Crystal; Symmetry; System; Theory; Result; experiment
thoreaulite (SnTa2O6); -; -; r2SCAN, of the electrons alone, at long wavelengths; "refractive index 2.360; birefringence 0.191"; refractive index = 2.499 (at 589 nm, greatest principal value)
Ti2TcH2; I4/mmm; -; r2SCAN; resistivity at 300 K of a square wire 8 nm wide in r2SCAN 26.3 μΩ cm; -
GaAs with 50% GaSb, doped with 10^18.43 cm⁻³ Cd, grown at 500 °C with anion share 0.8; -; -; VASP (PBEsol); "log10 of the holes per cm³ 18.60; log10 of the solubility per cm³ 19.93; supersaturation -0.407 eV"; -
Zn2STe; P-4m2; -; PET-OMAD-S (machine-learned potential); volume 23 Å³ per atom; -
zinc-blende BP; F-43m; +3% biaxial strain in the (001) plane; PBEsol; bulk modulus 142 GPa; unstrained BP (zinc blende, F-43m): bulk modulus = 173 GPa (elastic measurements)
Na2ThTe3; C2/m; hydrogen in an interstitial position; the study of a defect (r2SCAN+rVV10, against HSE06's band edges); defect's formation energy in mid-gap, under the growth that favours it 1.47 eV; -
NaAl2TaN4; R-3m; -; HSE06; computed band gap 1.9 eV; -
B2 ScAg; Pm-3m; uniaxial strain ∥ [001]: +3%; r2SCAN; lowest optical phonon at the zone centre (negative if imaginary) 161.7 cm⁻¹; -
Cu2BrCl; P-4m2; -; PBEsol; volume 20 Å³ per atom; -
beta-CoAl; -; -; MEAM (force field); volume 12 Å³ per atom; -
HfSiC2; P-4m2; ε_biax = +2% in the (001) plane; PBEsol; "shear modulus (Hill average) 45.74 GPa; Young's modulus (Hill average) 125.3 GPa; elastic constant C11 285.6 GPa; elastic constant C12 70.16 GPa; elastic constant C13 126.1 GPa; elastic constant C33 230.6 GPa"; -
wurtzite HgSe; -; -; PET-OMAD-S (machine-learned potential); "shear modulus (Hill average) 12.63 GPa; Young's modulus (Hill average) 34.92 GPa; elastic constant C11 66.71 GPa; elastic constant C12 44.59 GPa; elastic constant C13 35.80 GPa; elastic constant C33 79.03 GPa"; HgSe (F-43m): shear modulus = 14.8 GPa (isotropic average of measured elastic constants)
BaPbS2; Pm; -; r2SCAN+rVV10; volume 30 Å³ per atom; -
Mg2InO2(BO3); Cmc2_1; -; r2SCAN; volume 10 Å³ per atom; -
LaCuAs2; C2/m; -; r2SCAN; "density 6.96 g/cm³; energy above competing phases -22 meV/atom; cohesive energy 4.39 eV/atom; states at Fermi level 0.19 per eV per atom"; -
Na2HgI4; P-42m; -; PBEsol; volume 42 Å³ per atom; -